Simulation summary

We ran r2SCAN+rVV10 on Cs2MgTiS4 (Fddd) and found that its theoretical minimum vertical gap between the valence and conduction bands is 2.50 eV.
When LaAgP2Se6 (P-31c) is calculated with DFT-HSE06, the theoretical minimum vertical gap between the valence and conduction bands is 2.39 eV and the theoretical band gap including spin-orbit coupling is 2.25 eV.
When RaCoF6 (C2/m) is calculated with r2SCAN+U, the theoretical minimum vertical gap between the valence and conduction bands is 2.21 eV and the theoretical band gap including spin-orbit coupling is 2.20 eV.
We ran DFT-HSE06 on C12H10Cl2N2O4Pd (P-1) and found that its theoretical minimum vertical gap between the valence and conduction bands is 2.83 eV and its theoretical band gap including spin-orbit coupling is 2.71 eV.
We ran DFT-HSE06 on iron(III) niobate (I-4m2) and found that its theoretical minimum vertical gap between the valence and conduction bands is 2.83 eV. As measured, FeNbO4 (alloy, Pbcn) has a band gap of 2.08 eV (photoelectrochemical spectral response).
We ran DFT-HSE06 on Ga3O4 (C2/m) and found that its theoretical minimum vertical gap between the valence and conduction bands is 4.02 eV.
When C16H10CuN12 (P-1) is calculated with DFT-HSE06, the theoretical minimum vertical gap between the valence and conduction bands is 3.54 eV.
When NaInGe2O6 pyroxene is calculated with DFT-HSE06, the theoretical minimum vertical gap between the valence and conduction bands is 4.58 eV and the theoretical band gap including spin-orbit coupling is 4.37 eV.
We ran DFT-HSE06 on Mg2FeSbO6 (R3) and found that its theoretical minimum vertical gap between the valence and conduction bands is 3.96 eV and its theoretical band gap including spin-orbit coupling is 3.83 eV.
We ran DFT-HSE06 on PuHSe (P-6m2) and found that its theoretical minimum vertical gap between the valence and conduction bands is 1.29 eV.
When Tl2PbHgCl6 (R3) is calculated with DFT-HSE06, the theoretical minimum vertical gap between the valence and conduction bands is 3.39 eV, the theoretical band gap including spin-orbit coupling is 2.61 eV and the theoretical minimum vertical band gap in the presence of SOC is 3.23 eV.
We ran DFT-HSE06 on Na3U3NpN8 (R-3m) and found that its theoretical minimum vertical gap between the valence and conduction bands is 2.50 eV.
When K2CaP2O7 (P2_1/c) is calculated with DFT-HSE06, the theoretical minimum vertical gap between the valence and conduction bands is 6.79 eV and the theoretical band gap including spin-orbit coupling is 6.79 eV.
When Ni4B2S6O25 (P-3) is calculated with r2SCAN+U, the theoretical minimum vertical gap between the valence and conduction bands is 4.36 eV.
When Cs2RbCd2Br7 (I4/mmm) is calculated with DFT-HSE06, the theoretical minimum vertical gap between the valence and conduction bands is 3.15 eV and the theoretical band gap including spin-orbit coupling is 2.63 eV.
We ran DFT-HSE06 on YAl2N3 (Cmc2_1) and found that its theoretical minimum vertical gap between the valence and conduction bands is 3.55 eV.
When Ho(CH3ON)2(HCO2)3 (C2) is calculated with DFT-HSE06 (remark: 4f levels left out), the theoretical minimum vertical gap between the valence and conduction bands is 6.49 eV.
When Ag3NbSe4 (P-43m) is calculated with DFT-HSE06, the theoretical minimum vertical gap between the valence and conduction bands is 2.57 eV.
When Sr2OsO6 (P4_2/mnm) is calculated with DFT-HSE06, the theoretical minimum vertical gap between the valence and conduction bands is 2.15 eV.
When Li4ZnReO6 (C2) is calculated with DFT-r2SCAN, the theoretical minimum vertical gap between the valence and conduction bands is 0.43 eV and the theoretical band gap including spin-orbit coupling is 0.35 eV.
We ran r2SCAN+rVV10 on h-boron nitride (P6_3/mmc) and found that its theoretical minimum vertical gap between the valence and conduction bands is 5.17 eV. When BN (hexagonal (h-BN), P63/mmc) is measured, the smallest direct gap is 6.4 eV (film, 300 K, photocurrent spectroscopy).
When NaTlThCl6 (P-31c) is calculated with DFT-HSE06, the theoretical minimum vertical gap between the valence and conduction bands is 5.43 eV, the theoretical band gap including spin-orbit coupling is 4.99 eV and the theoretical minimum vertical band gap in the presence of SOC is 5.04 eV.
We ran DFT-HSE06 on Gd(TeO3)F (P2_1/m) and found that its theoretical minimum vertical gap between the valence and conduction bands is 4.57 eV and its theoretical band gap including spin-orbit coupling is 4.46 eV.
When RbTbTe4 (P4/nbm) is calculated with DFT-HSE06 (remark: 4f levels left out), the theoretical minimum vertical gap between the valence and conduction bands is 1.57 eV, the theoretical band gap including spin-orbit coupling is 0.64 eV and the theoretical minimum vertical band gap in the presence of SOC is 1.51 eV.